First-principles data

| Compound | Symmetry | System | Theory | Remark | Result | lab value |
|---|---|---|---|---|---|---|
| ZrTaTe4 | P-3m1 | - | r2SCAN+rVV10 | metallic, and in good metals electrons carry most of the heat | Pugh's ductility index (B/G) 1.37; v_l 2.85 km s⁻¹; v_t 1.73 km s⁻¹; average elastic wave velocity v_m 1.91 km s⁻¹; Debye temperature θ_D 186 K; lower limit of lattice thermal conductivity 0.37 W/m-K | - |
| A-site-ordered perovskite LaCu3Mn4O12 | - | - | r2SCAN+U | - | net magnetization 0.59 T; spin polarization P at the Fermi energy 100 % | - |
| C-type Dy2O3 | - | point defect Co_i | r2SCAN with HSE06 band edges | - | number of unpaired spins in charge state +4 1; number of unpaired spins in charge state +3 0.00; number of unpaired spins in charge state +2 3; number of unpaired spins in charge state +1 2; number of unpaired spins in charge state 0 1; number of unpaired spins in charge state -1 0.00 | - |
| Be2Si2P3Sb | C2, no. 5 | - | GGA-PBEsol | - | min. optical phonon freq. at Γ (imag. as negative) 128.0 cm⁻¹ | - |
| Mo2MnVPt4 intermetallic | Cmmm, no. 65 | - | AM05 | - | average DOS within approximately ±0.2 eV of the Fermi level 0.855 states/eV per atom; spin polarization around the Fermi energy 7.14 %; maximum spin magnetic moment on a single atom 2.977 Bohr magnetons | - |
| MgZnS2 | Pmc21 | - | r²SCAN | without LO-TO splitting | highest phonon wavenumber at q = 0 (without LO–TO splitting) 356 cm⁻¹ | - |
| Ce3GeTe2 | C2/m, no. 12 | - | r2SCAN+rVV10 | the magnetic order is undecided | largest atomic magnetic moment 1.04 Bohr magnetons; net magnetization 0.00 T; absolute spin polarisation at the Fermi level 0.00 %; ferromagnetic stabilization energy relative to the lowest competing magnetic order -1 meV per magnetic atom | - |
| aluminum tantalum oxide (AlTaO4) | P2/c, no. 13 | - | PET-OMat-S (machine-learned potential) | - | Tr(κ_L)/3 at 300 K 9.546 W/m-K; isotopically pure lattice thermal conductivity κ_pure at 300 K, averaged over x, y and z 9.553 W/m-K | AlTaO4 (C2/m): thermal conductivity 3.9 W/(m K) (polycrystal, 94.5% dense, 298 K, laser flash with DSC heat capacity) |
| BaPtZn2 intermetallic | R3m, no. 160 | - | r²SCAN | - | free-carrier plasma frequency 4.73 eV; Fermi velocity v_F (rms) 6.09 ×10⁵ m/s; ρ_0λ product 14.9 ×10⁻¹⁶ Ω m²; lowest plasma frequency ω_p 3.27 eV; plasma frequency along the direction where it is highest 5.31 eV; ρλ along the most favorable axis 12.8 ×10⁻¹⁶ Ω m² | - |
| MgCrBO4 | Pnma | at 300 K | r2SCAN+U | - | lattice thermal conductivity κ_L 22 W/m-K; isotopically pure lattice thermal conductivity 22 W/m-K; lattice thermal conductivity at a grain size of 100 nm 13 W/m-K; thermal diffusivity due to phonons 7.7 mm²/s; volumetric specific heat at constant volume 2.83 MJ/(m³ K); anharmonic linewidth/frequency (heat-capacity-weighted, %) 0.70 | - |
| HfTi2Ga | Cmcm | - | r²SCAN | metallic, and in good metals electrons carry most of the heat | Pugh's ductility index (B/G) 2.26; v_l 4.89 km s⁻¹; v_t 2.58 km s⁻¹; average elastic wave velocity v_m 2.88 km s⁻¹; Debye temperature θ_D 328 K; lower limit of lattice thermal conductivity 0.81 W/m-K | - |
| tungsten nitride (WN2) | P-6m2, no. 187 | - | r²SCAN | - | K_0 376 GPa | - |